compound; space group; case; functional; result; measured
Bi₂RbZn₂; I4/mmm; -; r2SCAN+rVV10; formation energy -0.23 eV per atom; -
KMgAlH6; I4/mmm; -; r2SCAN meta-GGA; energy above competing phases 60 meV/atom; -
CaGaGeH; P3m1; -; r2SCANh; magnetic moment 0.00 μB per atom; -
Be5Pd; F-43m; -; DFT (PBEsol); volume 8.8 Å³ per atom; -
ZnSO₄ (anhydrous zinc sulfate); I4̄; -; DFT (PBEsol); "shear modulus (Hill average) 11.08 GPa; Young's modulus (Hill average) 27.85 GPa; elastic constant C11 33.80 GPa; elastic constant C12 2.05 GPa; elastic constant C13 18.79 GPa"; -
B₃PS₆; R3; -; HSE06 hybrid DFT; calculated band gap 2.81 eV; -
half-Heusler CdLiSb; -; -; HSE06+D3; "calculated least direct gap 1.30 eV; density 5.76 g/cm³; energy above competing phases -58 meV/atom"; -
Pb₃Sr; Pm3̄m; -; DFT (PBEsol); "highest zone-centre vibration of the computed cell 129.1 cm⁻¹; energy of mixing from Sr and Pb in the Fm-3m structure -383.2 meV/atom"; -
CuBr₂ (copper dibromide); C2/c; -; rev-vdW-DF2; calculated band gap 0.08 eV; -
AuLi₂P; Cmcm; -; r2SCAN meta-GGA; magnetic moment 0.00 μB per atom; -
AuTaTi₂; P4/mmm; -; PBEsol with the coupling to phonons; Sommerfeld coefficient γ 14.22 mJ/(mol K²); -
RbBrClF; P4mm; -; r2SCAN meta-GGA; "density 3.20 g/cm³; energy above competing phases 15 meV/atom; cohesive energy 2.60 eV/atom"; -
kermesite (antimony oxysulfide); P1̄; -; r2SCAN+rVV10; volume 22.3 Å³ per atom; volume 21.36 Å³/atom (diffraction)
AgBa₃ClS₃; R3m; -; r2SCAN meta-GGA; formation energy -2.03 eV per atom; -
HfSSe; P3m1; 2D form, 2 layers; PBE+D3(BJ); cleavage energy 0.43 J/m²; -
TaNiIr2; Cmcm; -; r2SCAN meta-GGA; volume 14.1 Å³ per atom; -